{"compound": "Y₂AlVO₆", "space_group": "P2₁/c", "method": "r2SCAN+U", "hole effective mass at 7 degrees from the crystallographic a direction [mₑ]": 5.2, "effective mass of holes at 7° to the ab-plane normal [mₑ]": 8.7, "hole mass along the b-axis [mₑ]": 46}
{"compound": "RbH₂BrF₈", "space_group": "C2/m", "method": "r2SCAN+SOC", "spin-orbit-induced spin splitting in the valence band [meV]": 0.00, "valence-band spin-splitting coefficient α [eV Å]": 0.00, "CB spin splitting [meV]": 0.00, "conduction-band spin-splitting coefficient α [eV Å]": 0.00}
{"compound": "Ba₃Nb₂O₈(0001)/InS(101) interface", "method": "r2SCAN+rVV10", "work of interfacial separation [J m⁻²]": 0.714, "smallest cross-interface atomic separation [Å]": 2.18, "dipole potential step across the interface [eV]": -2.95}
{"compound": "Ti₂InN MAX phase", "method": "optPBE-vdW", "mean density of states in a window of roughly ±0.4 eV centred on EF [states/eV per atom]": 0.543}
{"compound": "YAgS₂", "space_group": "P2/m", "system": "cadmium atom occupying a silver lattice site, site fraction 1/8", "method": "vdW-DF3-opt2", "calculated widest gap in the density of states around EF [eV]": 1.762, "calculated energy gap between occupied and unoccupied states [eV]": 0.000}
{"compound": "Cu₂MgSiS₄", "space_group": "Pmn2₁", "method": "r2SCAN meta-GGA", "maximum squared thickness-shear coupling factor [%]": 1.8, "max. e31,f (clamped film) [C/m²]": 0.33, "maximum piezoelectric energy-harvesting figure of merit (FOM) [GPa]": 1.5}
{"compound": "HfFeCoGa", "space_group": "F-43m", "method": "r2SCAN meta-GGA", "shortest Fe–Ga distance [Å]": 2.62, "shortest Hf–Fe distance [Å]": 2.62}
{"compound": "K₂U₃O₈(IO₃)₄(001) slab", "space_group": "P-1", "method": "r2SCAN meta-GGA", "surface formation energy [J m⁻²]": 0.32}
{"compound": "KPdPu₂Se₄", "space_group": "Cmcm", "method": "r2SCAN+rVV10", "calculated electronic band gap [eV]": 0.00}
{"compound": "La₂ZrFe₉", "space_group": "R-3m", "method": "r2SCAN+SOC", "net spin magnetization [T]": 1.23}
{"compound": "EuCl2·2H2O", "space_group": "C2/c", "method": "r2SCAN+rVV10", "cell volume per atom [A^3/atom]": 12.9}
{"compound": "ordered Mg₀.₈Cd₀.₂S", "space_group": "I-4m2", "method": "a hybrid's calculation of manganese's light (HSE06 ΔSCF on r2SCAN+U's structure, scaled to measurement)", "Mn²⁺ emission energy [eV]": 2.221}
{"compound": "NaAlP2S6", "space_group": "Fdd2", "method": "r2SCAN meta-GGA", "formation energy relative to the convex hull [meV atom⁻¹]": 0.0, "cohesive energy Ec [eV/atom]": 3.69, "density [g/cm3]": 2.14}
{"compound": "Ta₅Nb₆Au", "space_group": "Immm", "method": "r2SCAN meta-GGA", "volume-normalized absorption cross section of a small nanosphere in water (400–700 nm) [μm²/μm³]": 14, "volume-normalized absorption cross section of a small nanosphere in water (700–1350 nm) [μm²/μm³]": 3.5}
{"compound": "ordered BaTe₀.₇₅Se₀.₂₅", "space_group": "Cmmm", "system": "valence-band holes", "method": "HSE06+SOC", "Seebeck coefficient at 600 K and a carrier concentration of 1e+18 cm⁻³ [μV/K]": 585, "Seebeck coefficient at 600 K and a carrier concentration of 1e+19 cm⁻³ [μV/K]": 388, "Seebeck coefficient at 600 K and a carrier concentration of 1e+20 cm⁻³ [μV/K]": 203, "Seebeck coefficient at 600 K and a carrier concentration of 1e+21 cm⁻³ [μV/K]": 79}
{"compound": "Cs₂S₃(010)/AlInP₂(001) [zincblende (100)] interface", "method": "r2SCAN+rVV10", "work of interfacial separation [J m⁻²]": 0.59, "smallest cross-interface atomic separation [Å]": 2.53, "dipole potential step across the interface [eV]": -2.07}
{"compound": "MgCrF₄", "space_group": "C2/c", "system": "temp. 600 K", "method": "r2SCAN+U", "median group velocity vg of the heat carriers in the most thermally resistive direction [km/s]": 1.6, "median relaxation time of heat-carrying phonons along the lowest-κ direction [ps]": 1.8}
{"compound": "Hg2TeSe", "space_group": "P-4m2", "method": "r2SCAN meta-GGA", "calculated electronic band gap [eV]": 0.00}
{"compound": "C₄H₁₀Cl₃N₂O₂U", "space_group": "P-1", "method": "r2SCAN+rVV10", "calculated smallest direct band-gap energy Eg,dir [eV]": 1.44, "bandgap calculated with spin–orbit coupling (SOC) [eV]": 1.31}
{"compound": "PtTe₂(0001)/MoSe₂(0001) interface", "method": "r2SCAN+rVV10", "smallest cross-interface atomic separation [Å]": 3.58, "dipole potential step across the interface [eV]": -0.06}
{"compound": "ordered Sn₀.₅Ge₀.₅O", "space_group": "P4mm", "system": "(001) biaxial strain, ε = -4.5%", "method": "DFT-LDA", "softest optical mode frequency at q = 0 (negative if unstable) [cm-1]": 134.3}
{"compound": "BeAl2SnN4", "space_group": "Pmc21", "method": "HSE06 hybrid DFT", "bulk modulus calculated with the HSE06 hybrid functional [GPa]": 191, "shear modulus calculated with the HSE06 hybrid functional [GPa]": 116, "E (HSE06) [GPa]": 289}
{"compound": "Cu₂InGaTe₄", "space_group": "I-4", "method": "r2SCAN meta-GGA", "cell volume per atom [A^3/atom]": 31.1}
{"compound": "Tl₉InTe₆", "space_group": "I4/m", "method": "r2SCAN+rVV10", "partial DOS of Tl 6s states at EF per eV and Tl atom": 0.003, "partial DOS of Tl 6p states at EF per eV and Tl atom": 0.008, "partial DOS of In 5s states at EF per eV and In atom": 0.052, "partial DOS of In 5p states at EF per eV and In atom": 0.002, "partial DOS of Te 5s states at EF per eV and Te atom": 0.001, "partial DOS of Te 5p states at EF per eV and Te atom": 0.015}